HSE06 run on Hf2GaN in P63/mmc, +1.5% uniaxial strain along [1-100] (remark: doubtful) finished: near-Fermi-level density of states (DOS, window half-width ≈ 0.2 eV) = 0.264 states/eV per atom
r2SCAN with HSE06's shift run on a-Se₀.₃₂As₀.₂₈Ge₀.₂₃S₀.₁₇ (remark: a learned potential made the glass) finished: refractive index at 1550 nm = 2.794
r2SCANh run on NbSbO₄ in Pc, monoclinic finished: V/N = 13.6 Å³ per atom; vs measured: NbSbO4 (Pna21): volume 13.47 Å³/atom (diffraction)
r²SCAN run on Sr3MgGa2 in P4/mmm finished: absorptive part of the interband relative permittivity at 3 eV = 5.2, absorptive part of the interband relative permittivity at 5 eV = 3.6
r2SCAN+rVV10 run on Rb2ThSe3 in C2/m finished: avg. Bader vol. (Rb) = 28.9 Å³, avg. Bader vol. (Th) = 22.7 Å³, avg. Bader vol. (Se) = 41.6 Å³
MS1 run on AlZr₃ in Pmm2, orthorhombic finished: near-Fermi-level density of states (DOS, window half-width ≈ 0.2 eV) = 0.980 states/eV per atom, Fermi-surface average of vF = 2.429 10⁵ m/s
r²SCAN run on YWC₂(101) in Pnma, orthorhombic finished: vacuum work function = 2.70 eV
r²SCAN run on ordered CdS₀.₂₅Se₀.₇₅ in Cmmm, orthorhombic finished: V/N = 22.4 Å³ per atom
PBEsol+U run on LaMnSbO₆ in P312, trigonal, at 9 GPa finished: CBM effective mass = 1.72 m0
r2SCAN+rVV10 with HSE06 band edges run on orthorhombic GeSe(001) grown on orthorhombic perovskite YScO₃(100) finished: valence band step from YScO₃ to GeSe = 3.15 eV, conduction band step from YScO₃ to GeSe = -1.82 eV
GLLB-SC run on MgHg₂Zn₃Te₆ in P3m1, trigonal finished: hole effective mass (harmonic mean over directions) = 0.181 m0
r²SCAN run on Ga5N2PAs2 in Imm2 finished: near-Fermi-level density of states (DOS, window half-width ≈ 0.2 eV) = 0.011 states/eV per atom
r²SCAN run on ordered SrPtGa₀.₅Al₀.₅ in Ibam, orthorhombic finished: strontium 4d density of states at the Fermi energy per eV per strontium atom = 0.57, platinum 5d density of states at the Fermi energy per eV per platinum atom = 0.27, gallium 4s density of states at the Fermi energy per eV per gallium atom = 0.048, gallium 4p density of states at the Fermi energy per eV per gallium atom = 0.69, aluminum 3p density of states at the Fermi energy per eV per aluminum atom = 0.59
r²SCAN run on ScNi5Al7 in Imm2 finished: 400–700 nm absorption cross section per volume of a sphere in water in the small-particle limit = 15 μm²/μm³, 700–1350 nm absorption cross section per volume of a sphere in water in the small-particle limit = 5.1 μm²/μm³
r²SCAN run on ScCu2Si2 in I4/mmm finished: ħω_p = 4.55 eV, Fermi-surface rms average of vF = 7.56 ×10⁵ m/s, ρλ = 18.5 ×10⁻¹⁶ Ω m², minimum plasma energy ħω_p = 4.17 eV, maximum plasma energy ħω_p = 4.72 eV, electrical resistivity times electron mean free path (ρ·λ) for transport along the best axis = 18.4 ×10⁻¹⁶ Ω m²
r²SCAN run on Hf₂Cr₃Co in C2/m, monoclinic finished: spontaneous magnetization = 0.34 T, DOS spin polarization at EF = -2 %